DFT results

rocksalt TiC, -1.6% biaxial strain in the (001) plane / GFN1-xTB (tight binding) / strain energy 8.216 meV atom⁻¹ / average of the two in-plane principal stresses (tension taken as positive) -8.727 GPa
U$_2$NiGa$_6$ in Fm$\bar{3}$m / r2SCAN meta-GGA / E$_{form}$ -0.45 eV/atom
GaAs, -1.5% biaxial strain in the (001) plane / GGA-PBEsol / average volume per atom 22.3 Å^3/atom; vs observed: unstrained GaAs (F-43m): volume = 22.59 Å³/atom (diffraction)
FeThS$_3$ in Cmcm, double counting: following, kelvin: 600 / PBEsol+DMFT at 600 K, paramagnetic / calculated energy gap of the paramagnetic state from dynamical mean-field theory 1.1 eV / maximum single-axis long-lived local moment of the paramagnetic phase from DMFT 3.7 μB / maximum instantaneous local moment along a single axis (DMFT) 3.80 μB